Computed values

At the hybrid DFT (HSE06) level, orthorhombic CaP<sub>2</sub> [Pna2<sub>1</sub>, orthorhombic] shows a computed E<sub>g</sub> (direct) of 1.76 eV.
According to DFT (r2SCAN), orthorhombic La<sub>3</sub>Al<sub>2</sub> [Immm, orthorhombic] has an unscreened free-electron (Drude) plasma energy of 2.96 eV, a lowest of the three principal unscreened plasma energies of 2.60 eV, a lowest volume plasmon energy E<sub>p</sub> of 11.74 eV, a Q<sub>LSP</sub> (−ε′/ε″) at 633 nm of 0.08, a solar-weighted absorptance of an optically thick sample of 39 % and a T<sub>vis</sub> of a 10 nm film of 20 %.
At the HSE06+SOC level, electrons as charge carriers in orthorhombic SrCaMgAsP [Cmc2<sub>1</sub>, orthorhombic] shows a thermoelectric power (TEP) at 300 K with doping of 1e+18 per cubic centimetre of -396 μV K⁻¹, a thermoelectric power (TEP) at 300 K with doping of 1e+19 per cubic centimetre of -206 μV K⁻¹ and a thermoelectric power (TEP) at 300 K with doping of 1e+20 per cubic centimetre of -64 μV K⁻¹.
At the EV93 level, YPdP [F-43m] shows a computed minimum direct energy gap of 1.059 eV.
As measured, TmAu (Pm-3m) has a volume of 21.80 Å³/atom (diffraction). According to DFT (r2SCAN), CsCl-type TmAu [Pm-3m] has a mean atomic volume of 21.8 A^3/atom.
According to DFT (r2SCAN), BaZnGeO4 [P63] has a P<sub>s</sub> of 39.4 μC cm⁻², a ferroelectric switching barrier (upper bound) of 111 meV/atom, an upper bound on the polar well depth of 50.7 meV/atom, an upper bound on the theoretical polarization switching field of 87.1 MV/cm and an energy of the nonpolar reference structure relative to the polar phase of 50.7 meV/atom.
At the DFT (r2SCAN) level, cubic Cs<sub>3</sub>Pb<sub>4</sub>F<sub>12</sub> [Im-3m, cubic] shows a shortest Pb–F distance of 2.38 Å and a shortest Cs–F distance of 3.20 Å.
At the r2SCAN+U level, Ra2CrTaO6 [Fm-3m] shows a zz component of the Ra electric-field-gradient tensor in its principal axis system of -0.022 ×10²¹ V/m², an EFG asymmetry parameter η at the Ra site of 0.00, a zz component of the Cr electric-field-gradient tensor in its principal axis system of 0.019 ×10²¹ V/m², an EFG asymmetry parameter η at the Cr site of 0.00, an absolute value of the nuclear quadrupole coupling constant of chromium of 0.068 MHz and a highest Cr NQR frequency of 0.034 MHz.
At the hybrid DFT (HSE06) level, a chemically disordered alloy of CuAl<sub>x</sub>Sc<sub>1−x</sub>O<sub>2</sub> (x = 0.233) [P6<sub>3</sub>/mmc, hexagonal] shows an energy gap to the conduction band edge at the Γ point of 3.79 eV and an energy gap E<sub>g</sub> from the VBM to the CB valley at k ≈ (0.42, 0.15, 0.06) of 3.90 eV.
At the r2SCAN+rVV10 and HSE06 level, hexagonal Eu<sub>4</sub>OCl<sub>6</sub> [P6<sub>3</sub>mc, hexagonal] shows a total (electronic + ionic) dielectric constant of 8.0.
According to DFT (r2SCAN), monoclinic Y<sub>2</sub>Pd<sub>2</sub>In [C2/c, monoclinic] has a reflectance (λ = 450 nm) of 40 %, a reflectance (λ = 550 nm) of 54 %, a reflectance (λ = 633 nm) of 63 % and a reflectance (λ = 650 nm) of 64 %.
At the DFT (r2SCAN) level, monoclinic Y<sub>2</sub>Ga<sub>3</sub>Al [Cm, monoclinic] shows an yttrium 4d density of states at the Fermi energy per eV per yttrium atom of 0.92, a gallium 4s density of states at the Fermi energy per eV per gallium atom of 0.025, a gallium 4p density of states at the Fermi energy per eV per gallium atom of 0.24 and an aluminum 3p density of states at the Fermi energy per eV per aluminum atom of 0.23.
At the r2SCAN+rVV10 level, Pbca HfO<sub>2</sub>(010) with a Fm-3m KF(100) overlayer shows an ideal work of separation (W<sub>sep</sub>) of 1.11 J/m², a shortest nearest-neighbor distance across the interface of 2.06 Å and an interfacial dipole energy of -3.40 eV.
At the DFT (r2SCAN) level, tetragonal Sc<sub>2</sub>IrGe<sub>2</sub> [P4/mbm, tetragonal] shows a reflectance (λ = 450 nm) of 45 %, a reflectance (λ = 550 nm) of 43 %, a reflectance (λ = 633 nm) of 44 % and a reflectance (λ = 650 nm) of 44 %.
At the r2SCAN+rVV10 level, R-3m Bi<sub>2</sub>Te<sub>3</sub>(0001) with a Pm-3m MgAu(111) overlayer shows a shortest nearest-neighbor distance across the interface of 2.96 Å and an interfacial dipole energy of 0.0770 eV.
Experimentally, ScS (Fm-3m) has a volume of 17.23 Å³/atom (diffraction). According to PET-OMat-S (machine-learned potential), hexagonal ScS [P6<sub>3</sub>/mmc, hexagonal] has a mean atomic volume of 18.2 A^3/atom.
At the r2SCAN+rVV10 level, F-43m InSb(100) with an I4/mmm ZrAl<sub>3</sub>(001) overlayer (remark: this method failed a lab check: work of separation) shows an ideal work of separation (W<sub>sep</sub>) of 1.90 J/m².
According to DFT (r2SCAN), V6FeRh [Cmmm] has a DOS at the Fermi level of 0.68 per eV per atom.
At the DFT (r2SCAN) level, tetragonal Ti<sub>2</sub>FeNiIr<sub>2</sub>In<sub>2</sub> [P-4m2, tetragonal] shows a resistivity × MFP, worst axis of 17.1 ×10⁻¹⁶ Ω m².
According to hybrid DFT (HSE06), tetragonal Sr<sub>3</sub>Tc<sub>2</sub>O<sub>7</sub> [I4/mmm, tetragonal] has a computed E<sub>g</sub> (direct) of 3.16 eV.
According to DFT (r2SCAN), Ti12InGa3 [Pmmm] has an average net Bader charge per Ti atom of 0.59 e, an average net Bader charge per In atom of -1.74 e and an average net Bader charge per Ga atom of -1.78 e.
At the DFT (r2SCAN) level, monoclinic Ti<sub>2</sub>Ta<sub>3</sub>Nb<sub>2</sub> [C2/m, monoclinic] shows a resistivity × MFP, worst axis of 8.16 ×10⁻¹⁶ Ω m².
According to DFT (r2SCAN), Zr5Si2Bi2 [Cmce] has a mean atomic volume of 21.6 A^3/atom.
According to DFT (r2SCAN), monoclinic Ca<sub>2</sub>TaMoO<sub>6</sub> [P2<sub>1</sub>/c, monoclinic] has a mean atomic volume of 12.2 A^3/atom.